Computed values

CaMg3Cu2 (P6/mmm) by r²SCAN => interband part of Im ε(ω) at a photon energy of 0.5 eV 127, interband part of Im ε(ω) at a photon energy of 0.75 eV 59, interband part of Im ε(ω) at a photon energy of 1 eV 24, interband part of Im ε(ω) at a photon energy of 1.25 eV 17, interband part of Im ε(ω) at a photon energy of 1.5 eV 14, interband part of Im ε(ω) at a photon energy of 2 eV 7.6
orthorhombic SbNS2Cl6 (Immm), at a pressure of 0.5 GPa by PET-OMat-S+D3(BJ) (machine-learned potential) (remark: without LO-TO splitting) => maximum zone-center phonon frequency (no LO-TO splitting) 1498 1/cm
monoclinic C8H20ClCrNO3 (C2) by r2SCAN+rVV10 => me* (6° from [10−1]) 35 mₑ
monoclinic LiTl2PaS4 (P2/m) by HSE => calculated energy gap 1.8 eV
monoclinic Rb8O3Cl2 (C2/m) by r2SCAN+rVV10 => mean Rb Bader volume 30.1 Å^3, mean O Bader volume 22.1 Å^3, mean Cl Bader volume 41.0 Å^3
rhombohedral CoPtF6 (R-3) by r2SCAN+U => shear modulus 26.8 GPa, Young's modulus 66.4 GPa, Poisson's coefficient ν 0.24, D_calc 6.20 g/cc, B 39.6 GPa, Ranganathan–Ostoja-Starzewski anisotropy index 3.1; vs experimental value: density 6.09 g/cm³ (LiSbF6 type, powder)
orthorhombic Ba3Fe2Sn7 (Cmmm) by r²SCAN => mean atomic volume 29 Å^3/atom
monoclinic GeP4 (P2_1/c) by r²SCAN => reflectance at a wavelength of 450 nm 46 %, reflectance at a wavelength of 550 nm 49 %, reflectance at a wavelength of 633 nm 50 %, reflectance at a wavelength of 650 nm 49 %
La2GeAt2 (P-3m1) by r2SCAN+rVV10 => distance to the convex hull 0.0 meV/atom, D_calc 6.56 g/cc, ΔHf (incl. SOC) -1.261 eV/atom
tetragonal KZr4Ge4Sb2Te2 (I4/mmm), (001) surface plane by r2SCAN+rVV10 => E_surf 0.5 J m⁻²
monoclinic SnGe3S4 (Pm) by r2SCAN+rVV10 => average Sn vibrational frequency ωav 97 1/cm, average Ge vibrational frequency ωav 132 1/cm, average S vibrational frequency ωav 221 1/cm
monoclinic BaPd2Ga2 (C2/c) by r²SCAN => density of states at the Fermi energy 0.41 per eV per atom
lonsdaleite Ge by r²SCAN => mean atomic volume 23 Å^3/atom; vs experimental value: Ge (Fd-3m): volume 22.64 Å³/atom (298 K, diffraction)
tetragonal Zr3TiZn2 (P4/mmm) by r²SCAN => bulk modulus B0 105 GPa
monoclinic Rb2CO3 (P2_1/c) by r²SCAN => low-frequency dielectric constant 6; vs experimental value: static permittivity 4.87 (298 K, at 5 kHz)
cubic LiCo2Si (Fm-3m) by SevenNet-0 (machine-learned potential) => bulk modulus B0 167 GPa